DFT results

When V2CeSrO8 (space group I-4m2, tetragonal) is calculated with r²SCAN, the ΔEf is -3.07 eV/atom.
We ran LDA (VWN) on Pt2CuIn (space group P4/mmm) and found that its theoretical bandgap energy is 0.00 eV.
In experiments on Ti3Sb (Pm-3n), the volume is 17.76 Å³/atom (diffraction). We ran PET-OMAD-S (machine-learned potential) on cubic Ti3Sb and found that its average volume per atom is 17.1 A^3/atom.
When LaLuCO (space group R3m) is calculated with GGA-PBEsol, the theoretical bandgap energy is 0.00 eV.
When an isolated sheet of BAs (space group P-6m2, hexagonal) (1 monolayer) is calculated with rev-vdW-DF2, the cleavage energy Ecl is 0.28 J/m².
We ran GGA-PBEsol on an isolated sheet of Nb2PdS3Se3 (remark: doubtful) and found that its work function φ is 5.42 eV.
When an isolated sheet of Cr2Se2Te (180°-twisted bilayer, Te-on-Se stacking) is calculated with rev-vdW-DF2, the maximum local spin moment is 2.992 μ_B.
We ran r²SCAN on SnGe8Si (space group I-4, tetragonal) and found that its total magnetic moment per atom is 0.00 μ_B/atom.